First-principles data

the Sc-Ru-Cu-Al compound Sc₄RuCu₂Al (space group R3̄m) was studied in r2SCAN meta-GGA, where its volume-normalized absorption cross section of a small nanosphere in water (400–700 nm) equals 17 μm²/μm³ and its volume-normalized absorption cross section of a small nanosphere in water (700–1350 nm) equals 8.4 μm²/μm³.

Within r2SCAN meta-GGA, the barium gold fluoride BaAu₂F₁₂ (space group P4̄3m) is found to have a formation energy relative to the convex hull of 39 meV/atom, a crystal binding energy relative to isolated atoms of 2.97 eV per atom, a ρ of 4.66 g/cm³ and an energy of formation including the spin-orbit interaction of -1.714 eV per atom.

P-type transport in strontium zinc fluoride Sr₂ZnF₆ (space group Cmce) was studied in HSE06 + spin-orbit coupling (remark: The holes are so heavy that they may hop rather than move in bands, which the calculation assumes), where its S at carrier concentration 1e+18 cm⁻³ and T = 900 K equals 859 μV/K, its S at carrier concentration 1e+19 cm⁻³ and T = 900 K equals 661 μV/K, its S at carrier concentration 1e+20 cm⁻³ and T = 900 K equals 462 μV/K and its S at carrier concentration 1e+21 cm⁻³ and T = 900 K equals 262 μV/K.

Zn₄S₂SeTe (space group R3m) was studied in MACE-MPA-0 (machine-learned potential), where its enthalpy of formation equals -0.38 eV per atom.

Within r²SCAN+SOC, a (001) slab of gadolinium vanadium oxide GdVO₃ (space group Pnma) (thickness t = 7.9 Å) (remark: not the ground state) is found to have an electronic density of states near the Fermi level (within about 0.2 eV) of 0.279 states/eV per atom, a largest local magnetic moment (spin contribution) of 6.755 μ_B and a largest magnitude of the atomic orbital moment μ_L of 0.034 μ_B.

SrB₂S₄ (space group I4/m) was studied in r²SCAN shifted to the HSE06 gap, where its refractive index extrapolated to infinite wavelength equals 2.20, its ε_inf equals 4.86, its index of refraction at 589 nm equals 2.28, its Δn (long-wavelength limit) equals 0.147, its birefringence (λ = 589 nm) equals 0.165 and its Abbe number V_d equals 23.

Within r2SCAN meta-GGA, CaMg₂AsP (space group P3m1) (at T = 600 K) is found to have a median mean free path (MFP) of heat-conducting phonons of 13 nm, a median group velocity of heat-carrying phonons of 3.1 km/s and a κ-weighted median phonon relaxation time of 3.8 ps.

P4N4F8 (space group P21/c) was studied in HSE06 hybrid DFT, where its theoretical electronic band gap equals 7.11 eV.

P-type transport in barium strontium zirconium oxide BaSr₃Zr₄O₁₂ (space group Pm) was studied in HSE06 + spin-orbit coupling, where its S at carrier concentration 1e+18 cm⁻³ and T = 900 K equals 873 μV/K, its S at carrier concentration 1e+19 cm⁻³ and T = 900 K equals 675 μV/K, its S at carrier concentration 1e+20 cm⁻³ and T = 900 K equals 476 μV/K and its S at carrier concentration 1e+21 cm⁻³ and T = 900 K equals 279 μV/K.

Within DFT (PBEsol), the Mo-Pt-Ag compound Mo₄Pt₃Ag (space group Cmm2) is found to have a lowest ω_opt(Γ) (< 0 if imaginary) of 90.69 cm-1, an e-ph coupling constant of 0.402 and a 300 K electron mean free path of 5.018 nm.

Within DFT (PBEsol), TiGeSi₂O₈ (space group Immm) (under biaxial strain of +0.8% in the (001) plane) is found to have a volume of 9.0 Å³ per atom.

Cu2V2O7 (space group Fdd2) (temperature: 300) was studied in Boltzmann equation in PET-OMat, on a structure that the potential relaxed and DFT didn't, where its fractional contribution of the wave-like channel to κ_ph at T = 300 K from the BTE using a machine-learning potential (MLP) equals 24.92 %, its 4-phonon scattering normalised by total scattering for heat-transporting modes at 300 K (phonon Boltzmann equation, MLFF) equals 21.1 %, its phonon mean free path at which the normalized cumulative κ_L reaches 0.5 (BTE with an MLFF, T = 300 K) equals 18.3 nm, its κ_ph(300 K) along a from Boltzmann transport with a machine-learned force field equals 1.67 W/m-K, its MLIP-BTE κ_l ∥ b at 300 K equals 1.52 W/m-K and its c-axis lattice thermal conductivity at 300 K from the Boltzmann transport equation with a machine-learned potential equals 2.49 W/m-K.

Within WC, the Ba-Mg-Al compound BaMgAl₃ (space group I4̄m2) is found to have an electronic density of states near the Fermi level (within about 0.2 eV) of 0.355 states/eV per atom.

Within r²SCAN+rVV10, the strontium platinum bismuth antimonide Sr₂Pt₄Bi₃Sb (space group P4̄m2) is found to have an unscreened plasma energy of the conduction electrons of 3.79 eV, a minimum principal-axis bare plasma energy ħω_p,min of 2.06 eV, an energy of the lowest plasmon mode of 12.08 eV, a plasmonic quality factor −ε_1/ε_2 at 633 nm of 0.22, a solar absorptance of an opaque sample of 43 % and a fraction of daylight transmitted by a 10-nm-thick film of 35 %.

Within r2SCAN meta-GGA, BaCo2Ga3Al6 (space group P6/mmm) is found to have an average Bader volume per Ba atom of 26.9 Å3, an average Bader volume per Co atom of 22.1 Å3, an average Bader volume per Ga atom of 18.0 Å3 and an average Bader volume per Al atom of 14.5 Å3.

Within r²SCAN with HSE06's shift, HfAlON glass (36.6 at.% Hf, 1.9 at.% Al, 31.9 at.% O and 29.5 at.% N) (remark: a learned potential made the glass) is found to have a theoretical Tauc optical gap of 3.363 eV and an index of refraction at 633 nm of 2.448.

Within r²SCAN shifted to the HSE06 gap, Ba3HfTa4O15 (space group Pc) is found to have a RI at 589 nm (along c) of 2.12, a refractive index at 589 nm for light polarized along b of 2.12 and a refractive index n_a at 589 nm of 2.15.

Within r²SCAN+U, Ba2CoTeO6 (space group Fm-3m) (at 600 K) is found to have a cubic force at classical thermal amplitudes (% of harmonic) of 25, a 100 × τ_4ph⁻¹/τ_total⁻¹ for heat-carrying modes of 17 and a percentage of κ_lat carried by phonon coherences of 12.

Within r2SCAN meta-GGA, the indium bromide InBr₃ (space group Fddd) is found to have a shear modulus of elasticity of 7 GPa and an elastic modulus (E) of 18 GPa.

Within r2SCAN meta-GGA, Y3CuSnS7 (space group P63) is found to have an rms vibrational amplitude of yttrium along a single axis at T = 0 K of 0.043 Å, an rms vibrational amplitude of copper along a single axis at T = 0 K of 0.053 Å, an rms vibrational amplitude of tin along a single axis at T = 0 K of 0.038 Å and an rms vibrational amplitude of sulfur along a single axis at T = 0 K of 0.052 Å.

Within r2SCAN meta-GGA, RuRhZnSb (space group F-43m) is found to have an unscreened plasma energy of the conduction electrons of 4.42 eV, an energy of the lowest plasmon mode of 18.02 eV, a solar absorptance of an opaque sample of 46 %, a fraction of daylight transmitted by a 10-nm-thick film of 22 % and a mean imaginary dielectric constant ε₂ due to interband transitions at wavelengths of 800 to 2500 nm of 26.

Ba6Te5S (space group C2/m) was studied in r²SCAN+rVV10 and r²SCAN, where its strongest IR peak position equals 111 cm-1, its infrared intensity I_IR of the strongest IR-active phonon equals 304 km/mol, its ΣI_IR equals 2222 km/mol and its highest infrared-active longitudinal optical mode frequency equals 175 cm-1.

Experiment gives BiMnO3 (monoclinic distorted perovskite, C2/c) a band gap of 0.9 eV (powder, soft X-ray emission and absorption). Within HSE06 hybrid DFT, the bismuth manganese oxide BiMnO₃ (space group P2₁/c) is found to have a theoretical electronic band gap of 1.65 eV.

B-site ordered inverse spinel NiFe₂O₄ (space group P4₁22) (gap: HSE06) was studied in Meep, on r²SCAN+U with the gap of HSE06, where its mask's best-focus shift between two pitches equals 6.7 nm and its image contrast of the mask's dense lines equals 99.6 %.